Computed values

| formula | space group | system | functional | remark | result | measured |
|---|---|---|---|---|---|---|
| CaTe₃ | P4/mmm, no. 123 | - | r2SCAN+rVV10 | - | magnetization M 0.0 μ_B/atom | - |
| Mo₂AsB | P6̄m2, no. 187 | on the lattice of Mo2AsP | GGA-PBE | - | DOS within ~0.2 eV of E_F 0.465 states/eV per atom; mean Fermi velocity ⟨v_F⟩ 3.999 10⁵ m/s | - |
| cubic BaFeO₃ | Pm3̄m, no. 221 | - | r2SCAN+U | - | density 6.44 g cm⁻³; signed distance to the hull of all other phases (positive above) 46 meV per atom; total DOS at the Fermi energy 0.17 per eV per atom | BaFeO3 (perovskite type): density 6.303 g/cm³ (X-ray cell volume) |
| NiAs-type scandium monotelluride | - | - | GGA-PBEsol | - | bulk modulus B_0 70 GPa | - |
| zinc-blende ZnS | F4̄3m, no. 216 | at 3 GPa | PBE+D3 | - | computed direct gap E_g,dir 2.328 eV | ZnS (zincblende, F-43m) at ambient pressure: band gap 3.8 eV (direct) |
| U₅ON₃ | P3m1, no. 156 | - | r²SCAN | - | density 15.41 g cm⁻³; signed distance to the hull of all other phases (positive above) 61 meV per atom; crystal binding energy relative to isolated atoms 6.51 eV per atom; total DOS at the Fermi energy 1.02 per eV per atom | - |
| Mg(BH4)2 | P42nm | - | r²SCAN | - | E_f -0.2 eV per atom | - |
| LiCu₂O₃ | C2/m, no. 12 | - | r²SCAN | - | cell volume per atom 9 Å3/atom | - |
| Ni₃Hf₂S₂ | R3̄m, no. 166 | - | r²SCAN | - | lowest optical-branch frequency at the BZ center (negative for an imaginary mode) -58.08 cm⁻¹ | - |
| AsNTeO₇ | P3, no. 143 | - | r2SCAN+D4 | - | cell volume per atom 14 Å3/atom | - |
| solid solution of 40 mol% AlP in GaP, Be-doped at a level of 10^19.3 cm⁻³, grown under hydrogen (10^−1 bar, 1000 °C, anion share 0.9) and thermally annealed at 550 °C | - | - | VASP (PBEsol with hybrid band edges) | - | decimal logarithm of the hole number density per cubic centimetre 18.42; compensating charge density (log10 of the value in cm⁻³) 19.21; dopant supersaturation 0.177 eV | - |
| GdPd₂Sn | Fm3̄m, no. 225 | - | GGA-PBE | - | cell volume per atom 20 Å3/atom | - |
| Be₂SeS | P4̄m2, no. 115 | - | r²SCAN | - | density 3.40 g cm⁻³; signed distance to the hull of all other phases (positive above) 16 meV per atom; crystal binding energy relative to isolated atoms 4.33 eV per atom | - |
| half-Heusler TiNiSi | - | +2.4% uniaxial strain along [001] | DFT-LDA | doubtful | average electron effective mass 0.90 mₑ | - |
| TiSi | Cmmm | +4.5% biaxial strain in the (010) plane | RPBE | - | lowest optical-branch frequency at the BZ center (negative for an imaginary mode) 184.3 cm⁻¹ | - |
| TlInAs₂ | P4̄m2, no. 115 | - | r2SCAN+rVV10 | - | magnetization M 0.0 μ_B/atom | - |
| LiGe2VO6 | C2/c | - | r2SCAN+U+rVV10 | - | cell volume per atom 11 Å3/atom | LiGe2VO6 (P21/c): volume 11.04 Å³/atom (diffraction) |
| RbYS₂ | R3̄m, no. 166 | -3% biaxial strain in the (0001) plane, other dimensions held | HSE06@PBE | - | computed energy gap 3.1 eV | RbYS2 (R-3m): band gap 4.04 eV (doped, band edge in photoluminescence excitation) |
| double perovskite Cs₂InSbCl₆ | - | - | r2SCAN+rVV10 | - | computed Kane energy at the minimum direct band gap 8.94 eV | - |
| potassium niobate (KNbO₃) | P4mm, no. 99 | - | r2SCANh | - | cell volume per atom 13 Å3/atom | volume 12.98 Å³/atom (diffraction) |
| Gd₂NiAu | Amm2, no. 38 | - | r²SCAN | - | density 10.47 g cm⁻³; signed distance to the hull of all other phases (positive above) 31 meV per atom; crystal binding energy relative to isolated atoms 4.60 eV per atom; total DOS at the Fermi energy 0.70 per eV per atom | - |
| ScInN₂ | I4̄2d, no. 122 | - | GGA-PBEsol | - | θ_D from elastic constants 394.0 K | - |
| NaAsCO | R3m, no. 160 | - | r²SCAN | doubtful | cell parameter along the c axis 15.82 Å | - |
| Hf2CuAl | P4/mmm | - | GGA-PBEsol | - | c13 105.7 GPa; c33 176.3 GPa; c44 79.49 GPa; free-carrier plasma energy averaged over all directions 4.231 eV; Drude plasma frequency for light polarized in the basal plane 4.620 eV; mean ρ_0 × λ over crystal directions 12.70 10⁻¹⁶ Ω m² | - |
| Ge5Si | P3m1 | +1.5% biaxial strain in the (11-20) plane | rev-vdW-DF2 | - | energy difference ΔE with respect to the unstrained lattice 4.513 meV per atom; half-trace of the in-plane stress tensor (compression negative) 2.043 GPa | - |
| Ni2PdGa2 | P3m1 | - | GGA-PBE | - | E_f -0.4 eV per atom | - |
| Lu4NH4 | P3m1 | - | r2SCAN+rVV10, from the optical spectrum | - | conduction-electron plasma energy 2.73 eV | - |
| PbMnF₄ | Cmc2₁, no. 36 | - | GGA-PBE | - | E_f -2.3 eV per atom | - |
| CaLa4N4H | I4/m | (100) surface | r2SCAN+rVV10 | - | surface formation energy 1.1 J m⁻² | - |
| LiMnTe₂ | P4/mmm, no. 123 | - | r²SCAN | - | E_f -0.6 eV per atom | - |
| lithium hexafluoroaluminate (Li₃AlF₆) | Fm3̄m, no. 225 | - | r2SCAN+rVV10 | - | density 2.69 g cm⁻³; signed distance to the hull of all other phases (positive above) 174 meV per atom; crystal binding energy relative to isolated atoms 4.72 eV per atom | - |
| InAl₃As₄ | Pmn2₁, no. 31 | - | HSE | - | computed energy gap 2.1 eV | - |